Calculated properties

C₆H₄BBrO₂ (space group No. 15) by r²SCAN (remark: doubtful) → hole conductivity effective mass (directional harmonic mean) 2.925 m_e
YPd₃ (100) [Pm3̄m]/ZnSiAs₂ (110) [I4̄2d], coincidence cell 2 by r2SCAN+rVV10 → shortest nearest-neighbour distance across the interface 2.28 Å, interface dipole barrier 0.205 eV
FrCs2I3Cl6 (space group C2/m) by GGA-PBEsol (remark: without LO-TO splitting) → top zone-centre optical mode 265 cm-1
Co2 Sb3 Te1 (space group No. 6) by r²SCAN → DOS(E_F) (with SOC) 0.23 per eV per atom
Mg5 Pd10 Si16 (space group No. 216) by r2SCAN + spin-orbit coupling (remark: The undoped crystal's own electrons and holes change the coefficient by 10 μV/K or more up to 10²¹ per cm³ at 300 K, up to 10²¹ at 600 K and up to 10²¹ at 900 K, and the second set's often at heavier doping and lower temperature too. Those values, of which some even have their sign reversed, hang on the overlap, and on giving electrons and holes the same relaxation time. HSE06 gives these bands no gap) → ratio of electrical conductivity to relaxation time at room temperature without doping 32 ×10¹⁸ per Ω m s, ratio of electrical conductivity to relaxation time at 600 K without doping 38 ×10¹⁸ per Ω m s, ratio of electrical conductivity to relaxation time at 900 K without doping 42 ×10¹⁸ per Ω m s
Ca2 O8 Tc3 (space group No. 12) by r²SCAN → hole effective mass at 3° from the c axis 7.3 m_e, m*_h,b 20 m_e, hole eff. mass (3° from bc-plane normal) 23 m_e
scheelite-type lutetium vanadate (space group No. 88), point defect v_V by HSE (remark: further charges may be stable) → (2−/5−) defect level below the bottom of the conduction band 0.96 eV
Al4CN2O (space group I-42m), at 9 GPa by HSE → calculated band-gap energy 3.1 eV
Au1 Nb3 Ta2 (space group No. 123) by r²SCAN → DOS at the Fermi level 0.95 per eV per atom
NbRh5 (space group Cmmm) by r²SCAN → Nb 4d contribution to N(E_F) in states per eV per Nb atom 0.24, Rh 4d contribution to N(E_F) in states per eV per Rh atom 0.76
fct iron platinum, under 6 GPa pressure by SCAN → magnetic moment per atom 1.8 μ_B/atom; vs expt.: FePt (P4/mmm) at ambient pressure: net moment = 1.7 μB/atom
TiTc (110) [Pm3̄m]/InAs (110) [F4̄3m], coincidence cell 3 by r2SCAN+rVV10 (remark: this method failed a lab check: work of separation) → work of separation (WoS) 2.44 J/m2
Ca2 Hf1 O6 Sn1 (space group No. 14) by r²SCAN → per-axis rms displacement of Ca atoms from equilibrium at 0 K 0.048 Å, per-axis rms displacement of Hf atoms from equilibrium at 0 K 0.027 Å, per-axis rms displacement of Sn atoms from equilibrium at 0 K 0.029 Å, per-axis rms displacement of O atoms from equilibrium at 0 K 0.056 Å
Au1 Bi1 O6 Sr2 (space group No. 12) by r²SCAN → E_hull 38 meV per atom, cohesive energy E_c 4.37 eV per atom, theoretical density 7.43 g/cm^3, formation energy with SOC -1.705 eV per atom
CaPdIn6 (space group P4/mmm) by r²SCAN → plasma energy 5.33 eV, √⟨v_F²⟩ 9.46 ×10⁵ m/s, electrical resistivity times electron MFP 17.5 ×10⁻¹⁶ Ω m², minimum unscreened plasma frequency 4.96 eV, ħω_p (max) 5.50 eV, ρλ product along the best axis 16.4 ×10⁻¹⁶ Ω m²
melt-quenched amorphous Ge₃₅Se₃₄.₃Si₁₆Te₁₄.₇ by HSE (remark: a learned potential made the glass) → calculated bandgap without tail states 1.639 eV